Calculated properties

Within GGA-PBEsol, Ca2BeN2 in I4/mmm, No. 139 is found to have a shear modulus (VRH average) of 42.68 GPa, a VRH Young's modulus of 111.0 GPa, an elastic constant C11 of 181.2 GPa, an elastic constant C12 of 38.81 GPa and an elastic constant C13 of 42.32 GPa.

NbS2 (niobium(IV) sulfide) in R-3m, No. 166 was studied in PBE+D3(BJ), where its electronic density of states near the Fermi level (within about 0.2 eV) equals 0.562 states/eV per atom and its average band velocity magnitude at E_F equals 4.598 10⁵ m/s.

Within r²SCAN, MoAlB4 in P-3m1, No. 164 is found to have a magnetic moment of 0.00 μB per atom.

Within r²SCAN, NiRuAl2 in P4/mmm is found to have an orientation-averaged ρλ product of 12.71 10⁻¹⁶ Ω m², a product of resistivity and electron mean free path in the ab plane of 11.09 10⁻¹⁶ Ω m², a c-axis resistivity–mean free path product of 17.97 10⁻¹⁶ Ω m², a polycrystalline Poisson's ratio ν (Hill average) of 0.254, a longitudinal acoustic velocity (polycrystalline average) of 7.003 km/s and a transverse sound velocity v_t of the polycrystalline aggregate of 4.024 km/s.

Experimentally, Na (bcc, Im-3m) at ambient pressure has a plasma energy of 5.71 eV (optical). body-centered cubic elemental sodium (P = 8 GPa) was studied in r²SCAN, where its electronic density of states near the Fermi level (within about 0.2 eV) equals 0.347 states/eV per atom, its average band velocity magnitude at E_F equals 12.23 10⁵ m/s, its intraband plasma frequency ω_p (isotropic average) equals 7.442 eV and its orientation-averaged ρλ product equals 10.60 10⁻¹⁶ Ω m².

Within GGA-PBE, NaInSe2 in R-3m, No. 166 is found to have a shear modulus (VRH average) of 23.34 GPa, a VRH Young's modulus of 57.99 GPa, an elastic constant C11 of 81.50 GPa, an elastic constant C12 of 25.75 GPa and an elastic constant C13 of 18.46 GPa.

ScAuGe in F-43m, No. 216 (element: Au) was studied in PBEsol, harmonic, where its Au RMS thermal displacement per Cartesian direction at 298 K from PBEsol equals 0.082 angstrom.

Within r²SCAN, corundum-type dicobalt trioxide is found to have an E_form of -1.32 eV/atom.

K2FI in P4/mmm, No. 123 (P = 1 GPa) was studied in GGA-PBEsol, where its computed smallest direct gap equals 2.931 eV.

Within GGA-PBEsol, Li2PtAu in I4/mmm, No. 139 is found to have a magnetic moment of 0.00 μB per atom.

Tl4MgI6 in Im-3m, No. 229 was studied in r2SCAN+rVV10, where its calculated density equals 5.63 g cm⁻³, its energy relative to competing phases equals 87 meV/atom and its cohesive energy of the solid equals 2.59 eV/atom.

Within r²SCAN, Sr2OsO5 in C2/c, No. 15 is found to have a calculated density of 6.72 g cm⁻³, an energy relative to competing phases of 53 meV/atom and a cohesive energy of the solid of 5.46 eV/atom.

Li2ReO3 in C2/m, No. 12 was studied in r²SCAN, where its max. atomic moment equals 0.80 μ_B and its energy advantage of parallel spin alignment over the best alternative arrangement equals -171 meV per magnetic atom.

Experimentally, ScAs (Fm-3m) has a volume of 20.39 Å³/atom (diffraction). Within GGA-PBEsol, rock-salt scandium monoarsenide is found to have an atomic volume of 19.8 Å3/atom.

In the lab, Ag2CdGeS4 (Pmn21) shows a density of 4.8334 g/cm³ (orthorhombic, Pmn2_1, X-ray density). wurtz-stannite Ag2CdGeS4 was studied in r2SCAN+rVV10, where its calculated density equals 4.86 g cm⁻³, its energy relative to competing phases equals -9 meV/atom and its cohesive energy of the solid equals 3.43 eV/atom.

Within r²SCAN, V4CN3 in Pm-3m, No. 221 is found to have a magnetic moment of 0.00 μB per atom.

In the lab, SrSe (Fm-3m) shows a zone-centre TO phonon of 141 cm⁻¹. Within GGA-PBEsol, rock-salt SrSe in Fm-3m (remark: without LO-TO splitting) is found to have an ω_max(Γ) of 137 cm-1.

LiNO3 in R-3c was studied in PET-OMAD-S (machine-learned potential), where its elastic constant C44 equals 21.97 GPa, its polycrystalline Poisson's ratio ν (Hill average) equals 0.205, its longitudinal acoustic velocity (polycrystalline average) equals 5.939 km/s, its transverse sound velocity v_t of the polycrystalline aggregate equals 3.618 km/s and its Debye characteristic temperature from elastic data equals 562.5 K.

WMoSi4N8 in P-6m2, No. 187 was studied in HSE, where its computed direct band gap equals 2.45 eV.

HfGeTe4 in Cmc2_1, No. 36 was studied in r2SCAN+rVV10, where its E_form equals -0.53 eV/atom.

BaPbGe2O6 in P4/mmm, No. 123 was studied in PBEsol+U, where its electronic density of states near the Fermi level (within about 0.2 eV) equals 0.179 states/eV per atom.

As measured, KLuS2 (R-3m) has a volume of 24.61 Å³/atom (301 K, diffraction). Within GGA-PBEsol, KLuS2 (potassium lutetium sulfide) in R-3m, No. 166 is found to have an atomic volume of 24.0 Å3/atom.

Within AM05, Fe9CoPd2 in P4/mmm, No. 123 is found to have a magnetic moment of 2.21 μB per atom.

Ru: the Ru(0001) surface with 1 C and 3 O added, structure 1c3e4f was studied in PBEsol, where its energy difference ΔE with respect to the starting configuration equals -0.41 eV.

Within r²SCAN, BV2 in P-3m1, No. 164 is found to have a lowest q = 0 optical phonon frequency ν_opt (minus sign if imaginary) of 244.9 cm-1.

Within r²SCAN, BaSr4Au2O8 in I4/mmm is found to have an electron effective mass m* of 0.55 m_0.

LaGaAl in P-6m2 was studied in GGA-PBEsol, where its E_form equals -0.59 eV/atom.

Measurements on NaInTe2 (I4/mcm) find a volume of 31.53 Å³/atom (diffraction). NaInTe2 in I4/mcm was studied in r2SCAN+rVV10, where its atomic volume equals 30.9 Å3/atom.

An atomically thin sheet of InGaS2 was studied in HSE06+D3(BJ), where its computed E_gap equals 2.86 eV.

Sc4OsCl4 in C2/c, No. 15 was studied in r2SCAN+rVV10, where its computed E_gap equals 0.84 eV.

AgSc(SO4)2 in C2/m, No. 12 was studied in HSE, where its computed direct band gap equals 5.21 eV.

Within r²SCAN, MgMoN2 in R3m, No. 160 is found to have a calculated density of 6.32 g cm⁻³, an energy relative to competing phases of 39 meV/atom and a cohesive energy of the solid of 5.26 eV/atom.